DFT results

Task: estimate the r2SCANh result for rhombohedral CuCrS₂ (copper chromium disulfide) (space group R3m, #160).
Answer: band gap calculated with the r2SCANh hybrid functional 1.43 eV and E_g,dir − E_g (r2SCANh) 0.59 eV
Measurements on CuCrS2 (R3m) find a band gap of 0.83 eV (nanostructure, UV-vis-NIR absorption).

Task: estimate the r2SCANh result for α-iron(III) oxyhydroxide.
Answer: band gap calculated with the r2SCANh hybrid functional 2.74 eV